Computed values

Compound & Symmetry & Theory & Valence of the lanthanide in the Hubbard-I limit & Charge-transfer energy from the filled bands to the 4f shell [eV] \\
\hline
RbEuC$_2$O$_6$ & R$\bar{3}$ & the Hubbard-I limit (on PBEsol, with multiplets scaled to measurement) & 3 & 2.58 \\